## Ag₂GaBS₄ [#82]
PBEsol results
remark: doubtful
c-axis lattice thermal conductivity at room temperature: 1.061 W/m-K

## Cs₂PdH₄ [#139]
HSE06+BSE results
lowest optically allowed excitonic transition energy: 2.703 eV

## AgCo5S8 [F-43m], at 300 K
r2SCAN results
remark: metallic, and in good metals electrons carry most of the heat; the lattice part leaves out scattering by electrons, so may be too high
phonon thermal conductivity: 15 W/m-K
k_L (no isotope scattering): 15 W/m-K
lattice thermal conductivity at a grain size of 100 nm: 5.7 W/m-K
phonon thermal diffusivity: 6.3 mm²/s
isochoric heat capacity per unit volume: 2.29 MJ/(m³ K)
heat-capacity-weighted anharmonic linewidth (% of frequency): 0.55

## β-PbO
HSE06+D3 results
average volume per atom: 18.5 A^3/atom
experiment: volume = 19.08 Å³/atom (diffraction)

## La₃Pd₃Zn₈ [#71]
r2SCAN results
shear modulus μ: 30.1 GPa
elastic modulus (E): 80.3 GPa
Poisson ratio: 0.33
density: 7.82 g/cm³
bulk modulus B: 80.6 GPa
universal anisotropy index (5G_V/G_R + K_V/K_R − 6): 0.22

## ordered Bi₂Te₂.₅S₀.₅ [#8]
HSE06 results
theoretical VBM–CBM gap: 0.85 eV

## Sc3Zr4TaN8 [R-3m]
r2SCAN results
D(E_F): 0.28 per eV per atom

## Hf₂AgN (0001) [#194]
the study of adsorption in HSE06 (starting from r²SCAN's structures) results
oxygen adsorption energy calculated with the HSE06 hybrid functional: -3.24 eV
sulfur adsorption energy calculated with the HSE06 hybrid functional: -3.59 eV
ΔΔE_ads(O − S) from HSE06 hybrid DFT: 0.351 eV